HSE06 run on VAgO3 (P21/m, no. 11) finished: calculated E_g^dir = 2.55 eV, calculated band gap including spin-orbit coupling = 2.53 eV
GFN1-xTB (tight binding) run on AlB5N6 (P3m1, no. 156), +2.25% (0001) biaxial strain, out-of-plane dimension fixed finished: elastic strain energy = 16.06 meV atom⁻¹, average of the two in-plane principal stresses (tension taken as positive) = 16.05 GPa
r²SCAN+rVV10 with HSE06 band edges run on rhombohedral BiI3 (R-3, no. 148), Te replacing I finished: ZPL (e⁻ capture at q = 0) = 1.99 eV, Franck–Condon shift for electron capture at charge 0 = 0.46 eV, mean phonon energy of the q → q − 1 electron-capture transition with q = 0 = 13 meV, Huang–Rhys factor (lower bound) for electron capture in the 0 charge state = 34.3, classical electron capture barrier ΔE_b (initial charge 0) = 1.28 eV, free-to-bound emission peak (radiative electron capture, initial q = 0) = 1.53 eV
r²SCAN+rVV10 run on Li2MgZrTe4 (P2/m) finished: electron effective mass m* = 0.33 m_e
r²SCAN run on SrBF4Br (Pmn21, no. 31) finished: convex hull distance ΔE_hull = 14 meV atom⁻¹, E_coh per atom = 5.07 eV atom⁻¹, ρ = 3.90 g/cm3
r²SCAN+U run on CrBiO3 (C2/c, no. 15) finished: K/μ = 1.68, v_l = 5.40 km s⁻¹, transverse sound velocity = 3.11 km s⁻¹, average sound velocity = 3.45 km s⁻¹, Debye temperature T_D = 450 K, minimum lattice contribution to the thermal conductivity = 1.2 W/mK
r²SCAN run on GaSrGeH (P3m1, no. 156) finished: hole effective mass in the ab plane = 0.32 m_e, hole effective mass along the c axis = 0.90 m_e
r²SCAN run on Ga2PdV (P4/mmm, no. 123) finished: reflectance at 450 nm = 53 %, reflectance at 550 nm = 54 %, reflectance at 633 nm = 56 %, reflectance at 650 nm = 56 %
r²SCAN run on Ga8RhZr2 (P4/mmm, no. 123) finished: formation energy per atom = -0.53 eV atom⁻¹
r²SCAN run on CrLaOS2 (Pnma, no. 62), 300 K finished: 50% quantile of the κ_L-weighted phonon frequency distribution for a 100 nm grain size = 88 cm⁻¹, 90% quantile of the κ_L-weighted phonon frequency distribution for a 100 nm grain size = 239 cm⁻¹
WC run on Zn4SSe2Te (I-42m, no. 121) finished: volume per atom = 23.4 Å3/atom
HSE06 run on Nb4Pt5Sn5 (I-4) finished: calculated bandgap = 1.32 eV
r²SCAN run on ordered Mg0.5Zn0.5Al2 (Cmc21, no. 36) finished: bare intraband plasma frequency ħω_p = 9.25 eV, unscreened plasma energy (minimum over polarisation directions) = 8.68 eV, lowest volume plasmon energy E_p = 14.74 eV, quasi-static Q_LSPR (−ε_1/ε_2) at 633 nm = 1.3, percentage of solar radiation absorbed by an opaque slab = 12 %, visible light transmittance of a 10 nm film = 9 %
r²SCAN run on YNb2Ga2 (I4/mmm) finished: distance between nearest gallium atoms = 2.45 Å, Nb–Ga nearest-neighbor distance = 2.74 Å, Y–Ga nearest-neighbor distance = 3.06 Å
PBEsol+SOC run on NiPt (R-3m, no. 166) finished: average DOS within approximately ±0.2 eV of the Fermi level = 1.518 states/eV per atom, largest on-site spin moment = 0.750 μ_B, largest magnitude of the atomic orbital moment μ_L = 0.054 μ_B; vs measured: Ni0.5Pt0.5 (alloy, Fm-3m): ordered moment 0.28 μB (for Ni, magnetic diffuse neutron scattering)
r²SCAN+U+rVV10 run on Rb2WBr2F4 (I4/mmm) finished: maximum sphere-projected spin moment = 0.88 μ_B